First-principles data

Task: estimate the PBEsol result for LiNO3 (R-3c) (+2.4% biaxial strain in the (0001) plane).
Answer: wavenumber of the lowest-lying optical phonon at the Brillouin zone centre (negative if imaginary) 122.0 cm⁻¹

Q: What does PBEsol give for NbTiN2 (#187)?
A: The V/N is 9.9 Å³/atom.

Task: estimate the PBEsol result for Mg3P2 (P-3m1).
Answer: V/N 19.2 Å³/atom
As measured, Mg3P2 (Pn-3m) has a volume of 20.75 Å³/atom (diffraction).

Q: What does PBE+D3(BJ) give for a 2D sheet of α-tin monoxide (2 layers)?
A: The cleavage energy is 0.57 J/m^2.